First-principles data

Crystal; Symmetry; Case; Functional; Result; experiment
CrTiVS4; Cm; -; r2SCAN meta-GGA; "occupation n_3p per S atom 4.7; DOS-weighted average of E − E_VBM over occupied S 3p states -4.32 eV"; -
Mg2RhGa; P63/mmc; -; r2SCAN meta-GGA; "Rh 4d projected DOS at the Fermi level (states/eV per Rh atom) 0.59; Ga 4s projected DOS at the Fermi level (states/eV per Ga atom) 0.067; Ga 4p projected DOS at the Fermi level (states/eV per Ga atom) 0.94"; -
ZnIn2TeSe3; P1, #1; F_{Se} center, Wyck. 1a, frac. coords. 0.65 0.62 0.75, most defect-favoring growth limit; r2SCAN+rVV10 with HSE06 band edges; formation energy for EF in the middle of the band gap 1.17 eV; -
La2SnSe; I4_1/amd, #141; -; Boltzmann equation in the hybrid HSE06; "off-diagonal share of the lattice thermal conductivity at 300 K in an HSE06 BTE calculation 2.25 %; HSE06-BTE average phonon linewidth normalized by frequency at 300 K 0.72 %"; -
LiF; -; -; r2SCAN0; B0 82 GPa; bulk modulus = 70 GPa (300 K)
KBH4; P42/nmc; interstitial H, in equilibrium with the phases into which the crystal would decompose; r2SCAN with HSE06 band edges; formation energy for EF in the middle of the band gap 2.42 eV; -
Ti3Ir4Zn; Pmma, #51; -; r2SCAN meta-GGA; "occupation n_3d per Ti atom 2.8; normalized first moment of the occupied Ti 3d projected density of states about EF -3.21 eV; occupation n_5d per Ir atom 8.1; normalized first moment of the occupied Ir 5d projected density of states about EF -3.63 eV; occupation n_3d per Zn atom 9.9; normalized first moment of the occupied Zn 3d projected density of states about EF -7.57 eV"; -
Y2ZrRu; Imm2, #44; -; r2SCAN meta-GGA; "ħω_p 3.56 eV; root-mean-square Fermi velocity 3.80 ×10⁵ m/s; ρλ 15.6 ×10⁻¹⁶ Ω m²; ωp,min 3.27 eV; ħω_p (max) 3.90 eV; product of bulk resistivity and mean free path (ρ0λ) along the optimal axis 12.2 ×10⁻¹⁶ Ω m²"; -
Al2Se2S; Imm2, #44; -; r2SCAN+rVV10; "mean onsite force constant of the aluminum atoms 188 N/m; mean onsite force constant of the selenium atoms 144 N/m; mean onsite force constant of the sulfur atoms 156 N/m"; -
PdCu3Ga8; Pm-3m, #221; -; r2SCAN meta-GGA; "Im ε_inter at ħω = 0.5 eV 133; Im ε_inter at ħω = 0.75 eV 84; Im ε_inter at ħω = 1 eV 32; Im ε_inter at ħω = 1.25 eV 18; Im ε_inter at ħω = 1.5 eV 15; Im ε_inter at ħω = 2 eV 19"; -
TlHF2; -; (100)-cut slab, about 9 Å thick, orientation given in the ordered crystal's axes, with bromine in place of the outermost fluorine; MVS; EA 4.5 eV; -
Sr2Hf3O8; C2/m, #12; -; PBEsol ΔSCF, scaled to measurement; estimated lowest 4f→5d absorption energy of Ce³⁺ 3.86 eV; -